With r2SCAN meta-GGA, we obtain for Li₄PdSnO₆ (C2) a ⟨q_Bader⟩(Li) of 0.90 e, a ⟨q_Bader⟩(Pd) of 1.42 e, a ⟨q_Bader⟩(Sn) of 2.50 e and a ⟨q_Bader⟩(O) of -1.26 e. Calculations on CB electrons in La₂Te₄O₁₁ (C2/c) with HSE06+SOC yield a thermoelectric power at 900 K and a carrier density of 1e+18 cm⁻³ of -751 μV/K, a thermoelectric power at 900 K and a carrier density of 1e+19 cm⁻³ of -553 μV/K, a thermoelectric power at 900 K and a carrier density of 1e+20 cm⁻³ of -355 μV/K and a thermoelectric power at 900 K and a carrier density of 1e+21 cm⁻³ of -162 μV/K. Calculations on Ba2SrGa2As4 (C2/m) with r2SCAN+rVV10 yield a calculated bandgap of 0.16 eV. With r2SCAN meta-GGA, we obtain for SrSi₂O₅ (Cmce) (at 300 K) a percentage ratio of third-order to harmonic forces under classical thermal sampling of 11, a percentage share of four-phonon interactions in the scattering of heat-conducting phonons of 6 and a percentage contribution of tunneling to thermal conductivity of 8. As measured, Ga2O3 (C2/m) has a volume of 10.44 Å³/atom (273 K, diffraction). With r2SCAN, at 300 K with vibrations, we obtain for monoclinic gallium(III) oxide a r2SCAN volume at 300 K including vibrational effects of 10.60 Å3/atom. With r2SCAN meta-GGA, we obtain for lanthanum yttrium oxide (LaYO₃) (R-3) a calculated minimum direct energy gap of 4.881 eV. Calculations on Ta₃Ag (Cmmm) with r2SCAN meta-GGA yield a Fermi-level density of states of 0.75 per eV per atom. Calculations on BiCuTeO₆ (Pc) with r2SCAN meta-GGA (remark: has imaginary modes; may be too low, without LO-TO splitting) yield a maximum phonon wavenumber of 689 cm-1. With r2SCAN+SOC, we obtain for holes in LaPdSb (P63/mmc) (remark: The undoped crystal's own electrons and holes change the coefficient by 10 μV/K or more up to 10²⁰ per cm³ at 300 K, up to 10²⁰ at 600 K and up to 10²⁰ at 900 K, and the second set's often at heavier doping and lower temperature too. Those values, of which some even have their sign reversed, hang on the overlap, and on giving electrons and holes the same relaxation time) a thermoelectric power at 900 K and a carrier density of 1e+18 cm⁻³ of 2 μV/K, a thermoelectric power at 900 K and a carrier density of 1e+19 cm⁻³ of 3 μV/K, a thermoelectric power at 900 K and a carrier density of 1e+20 cm⁻³ of 11 μV/K and a thermoelectric power at 900 K and a carrier density of 1e+21 cm⁻³ of 37 μV/K. Calculations on amorphous Al56Hf44 oxide with r2SCAN+rVV10 (remark: a learned potential made the glass) yield a density ρ of 6.50 g/cc. With r2SCAN+rVV10, we obtain for NaLi2TaSe4 (P-42m) a bulk modulus B of 10 GPa. When RbBr (Fm-3m) is measured, the volume is 40.65 Å³/atom (diffraction). With BEEF-vdW, we obtain for rock-salt rubidium bromide an average volume per atom of 44.6 Å3/atom. With r2SCAN+SOC, we obtain for holes in RbAuCl4 (C2/c) (remark: The holes are so heavy that they may hop rather than move in bands, which the calculation assumes) a peak thermoelectric power factor per relaxation time at 300 K of 10 ×10¹⁰ W/(m K² s), a peak thermoelectric power factor per relaxation time at 600 K of 14 ×10¹⁰ W/(m K² s) and a peak thermoelectric power factor per relaxation time at 900 K of 14 ×10¹⁰ W/(m K² s). With r2SCAN meta-GGA, we obtain for Sc₄Cu₂AgAl (R-3m) a perceptual lightness L* of 72, a CIELAB a* of 2, a CIE 1976 b* coordinate of 0.00 and a colour coordinate C* (CIELAB) of 3. With r2SCAN+rVV10, we obtain for La₆IrSe₃S₂ (C2/m) a dNN(La–Ir) of 2.87 Å, a dNN(La–S) of 2.93 Å and a dNN(La–Se) of 3.04 Å. With r2SCAN meta-GGA, we obtain for the neutral O vacancy in Ba₄CoTa₂NbO₁₂ (R-3m) (O-rich) an E_form of 6.10 eV. With r2SCAN meta-GGA, we obtain for NaLiSnF₆ (P-31c) a dNN(Sn–F) of 1.98 Å, a dNN(Li–F) of 2.03 Å and a dNN(Na–F) of 2.32 Å. With r2SCAN+rVV10, we obtain for the TiSb₂(101)/CaMg₂As₂(10-11) interface (remark: this method failed a lab check: work of separation) a work of separation of 0.67 J m-2. With r2SCAN+U+rVV10, we obtain for Mn₂AuI₈ (C2/m) an EFG Vzz (Mn) of 4.49 ×10²¹ V/m², an electric field gradient asymmetry η at the manganese nucleus of 0.14, a magnitude of e²qQ/h at the Mn site of 35.8 MHz and a highest pure quadrupole resonance frequency of manganese of 10.7 MHz. Calculations on Co2NiCdN (P4/mmm) with PET-OMat-S (machine-learned potential) (remark: without LO-TO splitting) yield a highest phonon wavenumber at q = 0 (without LO–TO splitting) of 527 cm-1. With r2SCAN meta-GGA, we obtain for FeCo₂Zn (P4/mmm) an enthalpy of formation of -0.04 eV per atom. With r2SCAN+rVV10, we obtain for Sr3Bi5 (Fdd2) a ρλ product along the least favorable axis of 58.0 ×10⁻¹⁶ Ω m². Calculations on TaRuCoZn (F-43m) with HISS yield an electronic density of states near the Fermi level (within about 0.4 eV) of 0.033 states/eV per atom. With r2SCAN+U, we obtain for Rb2NiPd2O6 (C2/m) a θCW of -4.2 K. Calculations on OsBr₆Cl (C2/c) with r2SCAN+rVV10 yield a hull distance of 91 meV per atom, an E_coh of 2.49 eV per atom, a density ρ of 4.86 g/cc and a ΔEf with SOC of -0.143 eV per atom. With PET-MAD-S 1.6+D3(BJ) (machine-learned potential), we obtain for NaRa₂O₆Br (Fm-3m) (-1.5% biaxial strain in the (001) plane) a softest optical mode frequency at q = 0 (negative if unstable) of 106.0 cm-1. With DFT (PBEsol), we obtain for zinc-blende manganese mononitride a density ρ of 6.17 g/cc, a signed distance to the hull of all other phases (positive above) of -91 meV per atom and an electronic DOS g(EF) of 0.31 per eV per atom. Calculations on BaSr3Au4 (Im-3m) with r2SCAN meta-GGA yield an ε2 at 0.5 eV excluding the intraband (Drude) term of 35, an ε2 at 0.75 eV excluding the intraband (Drude) term of 11, an ε2 at 1 eV excluding the intraband (Drude) term of 6.5, an ε2 at 1.25 eV excluding the intraband (Drude) term of 6.0, an ε2 at 1.5 eV excluding the intraband (Drude) term of 5.1 and an ε2 at 2 eV excluding the intraband (Drude) term of 5.7. Calculations on Li on Ti's site in Cs3LiTi7O16 (P1) (site 1a at 0.2 0.1 0.62) with r2SCAN with HSE06 band edges yield a number of unpaired electrons (q = 0) of 1, a number of unpaired electrons (q = -1) of 0.00 and a number of unpaired electrons (q = -3) of 0.00. With r2SCAN meta-GGA, we obtain for Ca₃NiAl₃Si₂ (P-62m) a Ni 3d PDOS per atom integrated over occupied states of 8.9, a barycentre of the filled part of the Ni 3d band referenced to the Fermi energy of -1.51 eV, an Al 3p PDOS per atom integrated over occupied states of 2.5, a barycentre of the filled part of the Al 3p band referenced to the Fermi energy of -2.76 eV, a Si 3p PDOS per atom integrated over occupied states of 3.6 and a barycentre of the filled part of the Si 3p band referenced to the Fermi energy of -1.98 eV. Calculations on Nd₂Ni₁₂P₇ (P-6) with r2SCAN meta-GGA yield a Nd 5d PDOS per atom integrated over occupied states of 2.6, a barycentre of the filled part of the Nd 5d band referenced to the Fermi energy of -3.47 eV, a Ni 3d PDOS per atom integrated over occupied states of 8.9, a barycentre of the filled part of the Ni 3d band referenced to the Fermi energy of -2.35 eV, a P 3p PDOS per atom integrated over occupied states of 3.8 and a barycentre of the filled part of the P 3p band referenced to the Fermi energy of -5.20 eV. With r2SCAN+rVV10, we obtain for CeSbTe (P4/nmm) (remark: metallic, and in good metals electrons carry most of the heat) a ratio of bulk modulus to shear modulus of 1.58, a longitudinal wave velocity of 3.90 km s⁻¹, a transverse elastic wave velocity vt of 2.28 km s⁻¹, a vm of 2.53 km s⁻¹, a T_Debye of 243 K and a lower limit of lattice thermal conductivity of 0.49 W m-1 K-1.